Simulation summary

- LiPdP (F-43m), in the unit cell of CuPdP: r2SCAN calculated band gap 0.00 eV
- TaCuIrAl (Pmmm): r2SCAN calculated band gap 0.00 eV
- Mg2GeO4 (Fd-3m): vdW-DF2 calculated band gap 2.68 eV [measured: Mg2GeO4 (spinel, Fd-3m): optical gap = 5.1 eV (film, spectroscopic ellipsometry)]
- BaAg₂SiTe₂Se₂ (C2): HSE06 calculated band gap 0.92 eV
- Zr2Si (I4/mcm), -1.6% biaxial strain in the (001) plane: SCAN calculated band gap 0.00 eV [measured: unstrained Zr2Si (tetragonal, I4/mcm): band gap = 0 eV (metallic, no gap)]
- MgRh₂B₂ (I4/mmm), in the unit cell of MgCo₂B₂: r2SCAN calculated band gap 0.00 eV
- InGaAsSb (Pmm2): PBEsol calculated band gap 0.00 eV
- Ba₂AuP (Cmcm): r²SCAN+rVV10 calculated band gap 0.48 eV
- GaAl₃P₂Sb₂ (Cm): HSE06 calculated band gap 1.06 eV
- Cd₄MgZnSe₅Te (Cm): RS-DDH calculated band gap 1.85 eV
- CdPdF₄ (I4/mcm): HSE06 calculated band gap 3.37 eV
- Ca2AgO3 (C2/m): HSE06 calculated band gap 1.39 eV
- Ba₂BiTaO₆ (C2/m): GW (G₀W₀@r²SCAN) calculated band gap 3.86 eV [measured: Ba2BiTaO6 (R-3): band gap = 3.2 eV (film, 40 nm, optical absorption)]
- Li₄FePo₃O₁₂ (P2): HSE06 calculated band gap 1.01 eV
- VCr2GaO6 (R3): HSE06 (remark: not the ground state) calculated band gap 3.16 eV
- K₂MnP₂S₇ (P-1): HSE06 calculated band gap 1.23 eV